First-principles data

Crystal; Symmetry; Theory; Remark; Result; experiment
tetragonal Al3Pd4ScLa2; P-4m2, No. 115; r2SCAN; -; "reflectivity for light of wavelength 450 nm 43 %; reflectivity for light of wavelength 550 nm 55 %; reflectivity for light of wavelength 633 nm 58 %; reflectivity for light of wavelength 650 nm 59 %"; -
orthorhombic BN; Fmm2, No. 42; r2SCAN+rVV10; elastically unstable; "44 component of the elastic stiffness tensor in Voigt notation -4.0 GPa; 55 component of the elastic stiffness tensor in Voigt notation 361 GPa; 66 component of the elastic stiffness tensor in Voigt notation 11.9 GPa"; -
Si(110) covered by YSi; -; r2SCAN with HSE06 band edges; this method failed its lab check; "electron injection barrier 0.54 eV; hole injection barrier 0.58 eV"; -
Cu3Nb2O8; P-1; time-dependent r2SCAN; -; energy of the dominant peak in the electron energy-loss spectrum from time-dependent DFT 23.2 eV; -
monoclinic RuK2Cl4F2; C2/m, No. 12; r2SCAN; -; "E_hull 15 meV atom⁻¹; cohesion energy 3.50 eV/atom; density 2.95 g/cm^3"; -
orthorhombic SnS; Cmc2_1, No. 36; r2SCAN+rVV10; -; average volume per atom 25 Å³/atom; SnS (Pnma): volume = 24.54 Å³/atom (diffraction)
orthorhombic Ca2RbCl5; Immm, No. 71; PET-OMAD-S (machine-learned potential); -; frequency of the lowest Γ-point optical mode (negative values denote imaginary frequencies) 41.23 cm-1; -
trigonal Zr2Lu3N4; P-3m1, No. 164; r2SCAN; -; "300 K lattice-scattering resistivity in the basal plane 50.25 uOhm cm; 300 K lattice-scattering resistivity along c 94.37 uOhm cm; total EPC strength λ 0.513; electron mean free path λ (300 K) 3.677 nm"; -